Simulation summary

According to r2SCAN, Fe2 Ga1 Zr2 (P4/mbm) has a V/N of 16.9 Å³ per atom.
At the rigid-ion Morse (force field) level, Li2O (lithium oxide) (P42/mnm) (under biaxial strain of +3% in the (001) plane) shows a V/N of 10.4 Å³ per atom. In the lab, unstrained Li2O (Fm-3m) shows a volume of 8.26 Å³/atom (diffraction).